r²SCAN gives Ra₂TeH₂ (I4/mmm, No. 139) a mean atomic volume of 30 Å^3/atom.
SevenNet-0 (machine-learned potential) predicts that Sn₆AuCo (R3̄, No. 148) has a mean atomic volume of 25 Å^3/atom.
PBEsol gives SiO₂ (P6₂22, No. 180) a mean atomic volume of 14 Å^3/atom. Measurements on it find a volume of 13.23 Å³/atom (diffraction).
r²SCAN predicts that Ti3GaAl2 (P4/mmm) has a mean atomic volume of 16 Å^3/atom.
r²SCAN+U+rVV10 predicts that Mn₂P₄O₁₃ (C2/c, No. 15) has a mean atomic volume of 13 Å^3/atom.
r²SCAN gives CaZn2WN4 (Pmn21) a mean atomic volume of 13 Å^3/atom.
r²SCAN predicts that AuPt₄Y (F4̄3m, No. 216) has a mean atomic volume of 18 Å^3/atom.
MACE-MPA-0 (machine-learned potential) predicts that InCuMg₂Ba (I4mm, No. 107) has a mean atomic volume of 27 Å^3/atom.